{"compound": "MgTiTeO₆", "space_group": "P3̄1c", "method": "DFT-r2SCAN", "single-axis rms displacement u_rms (Mg, 298 K) [Å]": 0.085, "single-axis rms displacement u_rms (Ti, 298 K) [Å]": 0.074, "single-axis rms displacement u_rms (Te, 298 K) [Å]": 0.060, "single-axis rms displacement u_rms (O, 298 K) [Å]": 0.075}
{"compound": "BaSn2O3", "space_group": "C2/c", "method": "PET-OMat-S (machine-learned potential)", "GH [GPa]": 15.93, "Young's modulus (Voigt–Reuss–Hill average) [GPa]": 42.15, "Poisson's ratio (Voigt–Reuss–Hill average)": 0.323, "longitudinal sound speed in the polycrystalline material [km/s]": 3.361, "aggregate shear-wave velocity VS [km/s]": 1.720, "Debye characteristic temperature from elastic data [K]": 205.6}
{"compound": "Ag4HgGe2S7", "space_group": "Cc", "method": "DFT-r2SCAN", "C11 [GPa]": 79.7, "C12 [GPa]": 40.0, "C13 [GPa]": 48.1, "C22 [GPa]": 61.7, "C23 [GPa]": 39.7, "C33 [GPa]": 76.1}
{"compound": "AgS2Cl", "space_group": "C2/m", "method": "r2SCAN+rVV10", "me* [mₑ]": 0.37}
{"compound": "C₄₉H₂₆", "space_group": "P1", "method": "r2SCAN+rVV10", "formation energy [eV/atom]": 0.23}
{"compound": "MgHfCu₂Ga₂", "space_group": "P3̄m1", "method": "DFT-PBEsol", "lowest optical-branch frequency at the BZ center (negative for an imaginary mode) [1/cm]": 83.75, "basal-plane resistivity due to electron-phonon scattering at room temperature [μΩ·cm]": 13.13, "c-axis electron-phonon resistivity at room temperature [μΩ·cm]": 12.39, "λep": 0.298, "mean free path of electrons at room temperature [nm]": 10.85}
{"compound": "wurtzite zinc telluride", "method": "WC", "calculated minimum vertical band gap [eV]": 1.228, "expt.": "ZnTe (P63mc): band gap = 2.3 eV (nanostructure, micro-photoluminescence of single nanowires at room temperature)"}
{"compound": "KCoP₃O₉", "space_group": "P6̄c2", "method": "r2SCAN+U", "V/N [Å3/atom]": 13.4, "expt.": "volume = 13.25 Å³/atom (298 K, diffraction)"}
{"compound": "Au₃Ag₃Ga", "space_group": "P6₃/m", "system": "cadmium atom occupying a gallium lattice site, 1 in 4", "method": "DFT (LDA)", "DOS within ~0.4 eV of EF [states/eV per atom]": 0.278}
{"compound": "SnGe₂F₆", "space_group": "C2/c", "system": "electron carriers", "method": "HSE06 + spin-orbit coupling", "maximum S²σ/τ at room temperature [×10¹⁰ W/(m K² s)]": 8.4, "maximum S²σ/τ at 600 K [×10¹⁰ W/(m K² s)]": 21, "maximum S²σ/τ at 900 K [×10¹⁰ W/(m K² s)]": 31}
{"compound": "ZrSe₂S", "space_group": "P2₁/m", "system": "(1 0 0) facet, outermost layer Se, subsurface S", "method": "r2SCAN+rVV10", "surface energy [J/m²]": 0.36}
{"compound": "CoCm₂(SO₄)₂(TeO₃)₂", "space_group": "P1̄", "method": "r2SCAN+U", "principal EFG component Vzz at the Co site [×10²¹ V/m²]": 10.2, "EFG asymmetry (Co)": 0.45, "unsigned quadrupole coupling constant (QCC) of Co [MHz]": 104, "maximum cobalt nuclear quadrupole resonance (NQR) frequency [MHz]": 21.8, "principal EFG component Vzz at the Te site [×10²¹ V/m²]": -48.4, "EFG asymmetry (Te)": 0.14}
{"compound": "Ti₂ZrMoSe₆S₂", "space_group": "C2", "method": "rVV10", "formation energy [eV/atom]": -1.01}
{"compound": "BN on BiTeI", "method": "r2SCAN+rVV10", "interlayer binding energy [meV/Å^2]": 12.6, "interlayer distance d [Å]": 3.57, "interface dipole Δ [eV]": -0.114}
{"compound": "amorphous Sc2O3", "system": "C on O's site", "method": "DFT-HSE06", "remark": "this method failed its lab check; a learned potential made the glass", "site-to-site spread (1σ) of the (+2/+1) transition level above the valence band maximum [eV]": 0.18, "site-to-site spread (1σ) of the (+1/0) transition level above the valence band maximum [eV]": 0.26, "site-to-site spread (1σ) of the (-1/-2) transition level above the valence band maximum [eV]": 0.27, "site-to-site spread (1σ) of the (+2/0) transition level above the valence band maximum [eV]": 0.21, "site-to-site spread (1σ) of the (+1/-1) transition level above the valence band maximum [eV]": 0.23, "site-to-site spread (1σ) of the (0/-2) transition level above the valence band maximum [eV]": 0.30}
{"compound": "LaRu₂Zn₃", "space_group": "P6/mmm", "method": "DFT-r2SCAN", "interband contribution to ε2 at 3 eV": 11, "interband contribution to ε2 at 5 eV": 5.3}